fcc cobalt / r2SCAN meta-GGA / elastic Debye temperature 520.6 K; vs experiment: Debye temperature = 410 K (cubic)
TaPd2Au in #166 / r2SCAN meta-GGA / elastic Debye temperature 237.5 K
Mg3ZnSTe3 in R3m / GGA-PBEsol / elastic Debye temperature 211.2 K
Cu2Ge3O8 in #12 / GGA-PBEsol (remark: not the ground state) / elastic Debye temperature 537.5 K
ZrZnCuIn in #216 / GGA-PBEsol / elastic Debye temperature 283.7 K
kotulskite (palladium monotelluride) in #194 / r2SCAN meta-GGA / elastic Debye temperature 177.3 K; vs experiment: Debye temperature = 213 K (NiAs-type hexagonal, single crystal, calorimetric, low-temperature specific heat)
NaAuHPS4 in #1 / SevenNet-l3i5 (machine-learned potential) / elastic Debye temperature 114.6 K
Co12CuPd3 in #187 / PET-OMat-S (machine-learned potential) / elastic Debye temperature 418.7 K
Sb4N6S in Pnnm / HSE06 hybrid DFT / elastic Debye temperature 263.3 K
B2AsSb in #160 / r2SCAN meta-GGA / elastic Debye temperature 563.5 K
Ca2SbBr in #166 / GGA-PBEsol / elastic Debye temperature 209.9 K
TaNi in #123 / WC / elastic Debye temperature 309.4 K